Calculated properties

We ran PBEsol on IrRuPtNiSi4 (Ima2) and found that its average volume per atom is 13 Å3/atom.
When Hf2Zn2In (Cmmm) is calculated with r²SCAN (remark: metallic, and in good metals electrons carry most of the heat), the ratio of bulk modulus to shear modulus is 1.65, the longitudinal elastic wave velocity (v_l) is 4.41 km/s, the shear sound velocity is 2.55 km/s, the average sound velocity is 2.83 km/s, the Debye temperature T_D is 320 K and the κ_min is 0.76 W/(m·K).
When Co2FeSi (Fm-3m) (+2.25% biaxial strain in the (001) plane) is calculated with r2SCAN+SOC, the DOS near E_F (about ±0.2 eV) is 0.191 states/eV per atom, the largest atomic spin magnetic moment is 3.106 μB and the maximum absolute local orbital moment is 0.039 μB. As measured, unstrained Co2FeSi (L2_1 full Heusler, Fm-3m) has an ordered moment of 2.6 μB (for Fe, 300 K, XMCD at L2).
When Zr3Au4Ge2 (P-62m) is calculated with HSE06, the computed band gap is 0.0 eV.
When Sb2Se2Te (R3m) is calculated with LDA, the average volume per atom is 27 Å3/atom. Experiment gives it a volume of 28.79 Å³/atom (diffraction).
When Y4CoSn (C2/c) is calculated with r²SCAN, the Y 4d PDOS at E_F (states/eV/Y atom) is 0.62, the Co 3d PDOS at E_F (states/eV/Co atom) is 0.32, the Sn 5s PDOS at E_F (states/eV/Sn atom) is 0.019 and the Sn 5p PDOS at E_F (states/eV/Sn atom) is 0.30.
We ran r2SCAN with HSE06 band edges on B on Sn's site in SrCaSn (Pnma) (in the growth that favours it most) and found that its formation energy (E_F = E_g/2) is 2.28 eV.
We ran r²SCAN on ErNiGa (Pnma) and found that its formation energy is -0.7 eV atom⁻¹.
We ran r2SCAN with spin–orbit coupling on electron carriers in Sr2GaGeN (P2_1/m) (remark: The undoped crystal's own electrons and holes change the coefficient by 10 μV/K or more up to 10¹⁸ per cm³ at 300 K, up to 10²⁰ at 600 K and up to 10²⁰ at 900 K, and the second set's often at heavier doping and lower temperature too. Those values, of which some even have their sign reversed, hang on the gap, and on giving electrons and holes the same relaxation time. r2SCAN usually makes a gap too narrow. HSE06 gives these bands a gap of 0.50 eV) and found that its peak thermoelectric power factor per relaxation time at room temperature is 11 ×10¹⁰ W/(m K² s), its peak thermoelectric power factor per relaxation time at 600 K is 25 ×10¹⁰ W/(m K² s) and its peak thermoelectric power factor per relaxation time at 900 K is 37 ×10¹⁰ W/(m K² s).
When Co2Te3O8 (C2/c) is calculated with PBEsol+DMFT at 600 K with no U on the anions, the optical absorption edge of the insulator at α = 5 μm⁻¹ from dynamical mean-field theory is 3.0 eV, the DMFT absorption coefficient at 633 nm is 0.0 per μm, the 633 nm optical reflectivity within DMFT is 16 %, the paramagnetic band gap in the DMFT optical calculation is 2.4 eV and the share of incident solar energy absorbed by a 200 nm thin film in DMFT is 8.7 %.
We ran r²SCAN on Rb2Pt3US6 (Fmmm) and found that its magnetization is 0.076 T.
When mobile holes (h⁺) in ZnMoTeO6 (P2_12_12) is calculated with HSE06 with spin–orbit coupling, the S (300 K, doping 1e+18 cm⁻³) is 759 μV K⁻¹, the S (300 K, doping 1e+19 cm⁻³) is 561 μV K⁻¹, the S (300 K, doping 1e+20 cm⁻³) is 364 μV K⁻¹ and the S (300 K, doping 1e+21 cm⁻³) is 180 μV K⁻¹.